DFT results

[revPBE+D3] cadmoindite (CdIn2S4): average volume per atom = 22.8 Å³/atom; vs measured: volume 22.48 Å³/atom (diffraction)
[CAM-B3LYP+SOC] Sr2Ca2Pb2P2BiSb (space group Cm, #8) (remark: doubtful: it relaxed to a cell whose proportions differ from the given one's by over 8%): average volume per atom = 33.1 Å³/atom
[DFT (r2SCAN)] infinite-layer LaNiO2: average volume per atom = 13.1 Å³/atom
[DFT (r2SCAN)] ZrPd2Zn3 (space group P4mm, #99): average volume per atom = 15.5 Å³/atom
[r²SCAN+rVV10] C14H11O4Rb (space group C2/c): average volume per atom = 10.2 Å³/atom
[PET-OMat-S (machine-learned potential)] VCo2Ga3 (space group P4/mmm): average volume per atom = 12.7 Å³/atom
[hybrid DFT (HSE06)] CaZr2TeO8 (space group Cmmm), +1.5% biaxial strain in the (001) plane: average volume per atom = 13.0 Å³/atom
[DFT (PBEsol)] Ni4MnGe3 (space group Im-3m) (remark: not the ground state): average volume per atom = 12.0 Å³/atom
[DFT (PBEsol)] C15 TiCr2, uniaxial strain ε = +1.2% along [111]: average volume per atom = 13.0 Å³/atom; vs measured: unstrained TiCr2 (P63/mmc): volume 14.05 Å³/atom (diffraction)
[DFT (PBEsol)] Ni2AuCuSn4 (space group P312): average volume per atom = 18.4 Å³/atom
[DFT (PBEsol)] NaLi2AcP2 (space group P-3m1), -4.5% biaxial strain in the (0001) plane: average volume per atom = 18.5 Å³/atom
[DFT (r2SCAN)] Cu2SiP2 (space group I-42d, #122): average volume per atom = 15.7 Å³/atom
[hybrid DFT (HSE06)] 2H-CuAlO2 (space group P63/mmc), +0.8% uniaxial strain along [11-20]: average volume per atom = 10.0 Å³/atom; vs measured: unstrained CuAlO2 (P63/mmc): volume 9.99 Å³/atom (diffraction)
[DFT (r2SCAN)] In2ZnN (space group Cmcm, #63), uniaxial strain ε = -3% along [100]: average volume per atom = 16.7 Å³/atom
[DFT (r2SCAN)] YbFe2P2 (space group I4/mmm, #139): average volume per atom = 13.7 Å³/atom
[DFT (r2SCAN)] BeZn2Te3 (space group Imm2, #44): average volume per atom = 26.5 Å³/atom